DFT results

Cu3K2FrSb2 [R-3m] / PET-MAD-S 1.6 (machine-learned potential) / volume 31 Å³ per atom
LaY(BO3)2 [Pmn21] / HSE / volume 12 Å³ per atom
Al3GaBP5 [R3m] / r²SCAN / volume 19 Å³ per atom
CoIrCl6 [P1] / r²SCAN+U+rVV10 / volume 22 Å³ per atom
Al3RuHf2 [P6_3/mmc], uniaxial [11-20] strain of +1.2% / GGA-PBEsol / volume 17 Å³ per atom
Hf2ZrPb [Cmcm] / r²SCAN / volume 23 Å³ per atom
Y3Fe5O12 [Ia-3d] / r²SCAN+D3 / volume 12 Å³ per atom; vs measured: volume 11.85 Å³/atom (diffraction)
Hf2Zr2Se3S2Te3 [Pm] / optPBE-vdW / volume 28 Å³ per atom
YHfPd2 [R-3m] / r²SCAN / volume 21 Å³ per atom
GaAlCu3NiHf2 [P3m1] / GGA-PBEsol / volume 15 Å³ per atom
Ba4PBiSe [I4mm] / r²SCAN / volume 44 Å³ per atom
Ga2MgS3Se [P1] / MS-PBEl (remark: doubtful: the cell isn't fully relaxed) / volume 24 Å³ per atom
Pd4Ag4AlGa [Cmmm] / PET-OMAD-S (machine-learned potential) / volume 15 Å³ per atom
WYN3 [P2_1/m] / r²SCAN / volume 16 Å³ per atom
Sc4PAsBi2 [P2/m] / HSEsol+SOC / volume 22 Å³ per atom
L12 SnPd3 / HSE / volume 16 Å³ per atom; vs measured: volume 15.71 Å³/atom (diffraction)
GaNi3P3 [Amm2] / r²SCAN+rVV10 / volume 14 Å³ per atom
AgLi3I4 [Fmm2] / r²SCAN / volume 33 Å³ per atom
Ca2Rh3 [Immm] / GGA-PBEsol / volume 20 Å³ per atom
AgAlBr4 [P-42c] / r²SCAN+rVV10 / volume 32 Å³ per atom
ordered Cd0.5Zn0.5S [P-4m2] / r²SCAN+rVV10 / volume 22 Å³ per atom
chalcopyrite SnMgP2 / rMS-RPBEl / volume 26 Å³ per atom
CuPt2Nb [Pmmn] / r²SCAN / volume 15 Å³ per atom
Mg29O28 [P4/mmm] / r²SCAN / volume 11 Å³ per atom